First-principles data

1. FrTl<sub>2</sub>NbS<sub>4</sub> in I-42m, under uniaxial strain of +1.6% in the [110] direction, other dimensions fixed: DFT-PBEsol lowest optical phonon at the zone centre (negative if imaginary) 25.85 cm⁻¹, mean electronic relative permittivity 5.742, long-wavelength refractive index (mean over directions) 2.396
2. Ag2Ga2SeSTe2 in #5: DFT-HSE06 lowest optical phonon at the zone centre (negative if imaginary) 29.51 cm⁻¹
3. H4SnNCl3 in R3, at 3 GPa: r²SCAN+D3(BJ) lowest optical phonon at the zone centre (negative if imaginary) 45.07 cm⁻¹
4. Ca<sub>2</sub>HfZrAs<sub>4</sub> in P2/m: PET-OMat-S (machine-learned potential) lowest optical phonon at the zone centre (negative if imaginary) 75.55 cm⁻¹
5. LiBF<sub>4</sub> in Cmcm: DFT-r2SCAN lowest optical phonon at the zone centre (negative if imaginary) 61.32 cm⁻¹
6. Cd<sub>4</sub>ZnSeTe<sub>4</sub> in I-4m2, biaxial ε<sub>∥</sub> = -2.25%, (001) plane: PET-MAD-S 1.6 (machine-learned potential) lowest optical phonon at the zone centre (negative if imaginary) 29.57 cm⁻¹
7. BAl<sub>2</sub>PAs<sub>2</sub> in I-4m2: DFT (LDA) lowest optical phonon at the zone centre (negative if imaginary) 104.6 cm⁻¹
8. Cu<sub>2</sub>Al<sub>2</sub>SeS<sub>3</sub> in C2, uniaxially strained by -1% along [010]: PET-OMAD-S (machine-learned potential) lowest optical phonon at the zone centre (negative if imaginary) 65.56 cm⁻¹
9. Ca<sub>2</sub>Ga<sub>2</sub>S<sub>5</sub> in P-3m1: PET-OMAD-S+D3(BJ) (machine-learned potential) lowest optical phonon at the zone centre (negative if imaginary) 45.45 cm⁻¹
10. MgO<sub>2</sub> in Cmcm: DFT-PBEsol lowest optical phonon at the zone centre (negative if imaginary) -141.7 cm⁻¹
11. Zr<sub>2</sub>TaNbGe<sub>2</sub> in Immm, biaxial ε<sub>∥</sub> = +1.5%, (001) plane: DFT-r2SCAN lowest optical phonon at the zone centre (negative if imaginary) 113.0 cm⁻¹
12. Rh<sub>5</sub>Pt in Cmmm: DFT-PBEsol lowest optical phonon at the zone centre (negative if imaginary) 138.3 cm⁻¹
13. Nb<sub>2</sub>ZrTiS<sub>4</sub>Se<sub>4</sub> in C2/m: r²SCAN+D3(BJ) lowest optical phonon at the zone centre (negative if imaginary) 80.46 cm⁻¹
14. HfNb<sub>2</sub>N in P4/nmm: DFT-r2SCAN lowest optical phonon at the zone centre (negative if imaginary) 69.85 cm⁻¹
15. CaCdO<sub>2</sub> in P4/mmm: DFT-PBEsol lowest optical phonon at the zone centre (negative if imaginary) 130.8 cm⁻¹
16. SbS2 in C2: rVV10 lowest optical phonon at the zone centre (negative if imaginary) 11.78 cm⁻¹
17. kotulskite (PdTe) in P63/mmc, -0.5% biaxial strain in the (0001) plane: rev-vdW-DF2 lowest optical phonon at the zone centre (negative if imaginary) 88.32 cm⁻¹
18. CdZnIn<sub>4</sub>O<sub>8</sub> in R3m, biaxial ε<sub>∥</sub> = +0.8%, (0001) plane: DFT-PBEsol lowest optical phonon at the zone centre (negative if imaginary) 75.22 cm⁻¹
19. HfTiS3Se in Cm: PET-MAD-S 1.6+D3(BJ) (machine-learned potential) lowest optical phonon at the zone centre (negative if imaginary) 50.47 cm⁻¹
20. Ti<sub>2</sub>Mg in Cmcm, lattice parameters set to Ti<sub>2</sub>In values: PET-MAD-S 1.6 (machine-learned potential) lowest optical phonon at the zone centre (negative if imaginary) 69.73 cm⁻¹
21. MgPb<sub>5</sub>SSe<sub>5</sub> in P2/m: DFT-r2SCAN lowest optical phonon at the zone centre (negative if imaginary) 18.90 cm⁻¹
22. 9R-ZnS: r²SCAN+D4 lowest optical phonon at the zone centre (negative if imaginary) 65.38 cm⁻¹, mean electronic relative permittivity 5.403, long-wavelength refractive index (mean over directions) 2.324, birefringence (extraordinary less ordinary index) 0.015; vs observed: ZnS (cubic, F-43m): electronic permittivity 5.13; ZnS (phase not stated): refractive index 2.37 (bulk value); ZnS (wurtzite, P63mc): size of the birefringence 0.004 (single crystal, at 1400 nm)
23. WP in I4<sub>1</sub>md: DFT-PBEsol lowest optical phonon at the zone centre (negative if imaginary) 116.8 cm⁻¹, resistivity from phonons at 300 K (in the basal plane) 27.30 μΩ cm, resistivity from phonons at 300 K (along c) 22.71 μΩ cm, electron-phonon coupling constant λ 0.635, electrons' mean free path at 300 K 4.710 nm; vs observed: WP (Pnma): electron–phonon coupling constant 0.453 (single crystal, by McMillan's formula, McMillan formula); WP (orthorhombic MnP-type (B31), Pnma): resistivity 40 μΩ cm (single crystal, 295 K, four-probe resistivity)
24. K<sub>2</sub>HgSiSe<sub>4</sub> in I-42m: DFT-PBEsol lowest optical phonon at the zone centre (negative if imaginary) 37.04 cm⁻¹